Computed values

Li2HfPd2 (I4/mmm) by r2SCAN -> field gradient's asymmetry (Pd) 0.00, quadrupole coupling size (Pd) 97.0 MHz, highest NQR line (Pd) 29.1 MHz
BaZrN2 (I-42d) by LDA (remark: doubtful: it includes the strain energy of another functional's geometry) -> energy of formation -1.5 eV per atom
SmAlO3 (Pnma), Al 2p core level, reference: aluminium, in space group 225 by r2SCAN -> binding energy from the valence band top 71.67 eV, binding energy shift -1.03 eV, initial state part of the shift -3.22 eV, screening part of the shift 2.19 eV
strontium chromate (I41/a) by HSE06 -> computed least direct gap 3.93 eV, computed band gap with spin-orbit coupling 3.85 eV [lab value: SrCrO4 (monazite-type, P21/c): band gap = 2.45 eV (optical absorption)]
GdTa3O9 (C2/m) by r²SCAN shifted to the HSE06 gap -> refractive index at long wavelengths 2.19, electronic permittivity 4.80, refractive index at 589 nm 2.24, birefringence at long wavelengths 0.102, birefringence at 589 nm 0.117, Abbe number 31
Zn2PBr (I-42d), under uniaxial strain of -1.5% in the [001] direction by r²SCAN+D3(BJ)-ATM -> lowest optical phonon at the zone centre (negative if imaginary) 44.84 cm⁻¹, mean electronic relative permittivity 5.858, long-wavelength refractive index (mean over directions) 2.420, birefringence (extraordinary less ordinary index) 0.024
Ba2Au3Ga4Al (P-4m2) by r2SCAN -> colour CIELAB (L*) 82, colour CIELAB (a*) -1, colour CIELAB (b*) 11, colour CIELAB (C*) 11
Kr (P63/mmc), +2% uniaxial strain along [1-100] by r²SCAN+D3(BJ) (remark: without LO-TO splitting) -> top optical phonon 50 cm⁻¹
NbSb3O8 (Pc) by r2SCAN -> rms displacement at 298 K (Nb, a) 0.063 Å, rms displacement at 298 K (Nb, b) 0.058 Å, rms displacement at 298 K (Nb, c) 0.068 Å, rms displacement at 298 K (Sb, a) 0.071 Å, rms displacement at 298 K (Sb, b) 0.076 Å, rms displacement at 298 K (Sb, c) 0.078 Å
Ge2Se3 (P-31m) by optB86b-vdW -> energy of formation -0.2 eV per atom
MgCdPt2O6 (R3), on the lattice of MgZnPt2O6 by PBEsol (remark: doubtful) -> static permittivity 14
Y3Mg3CuAuAl (P-6) by r2SCAN -> width of hyperbolic range 0.00 eV, mean interband ε2 from 800 to 2500 nm 38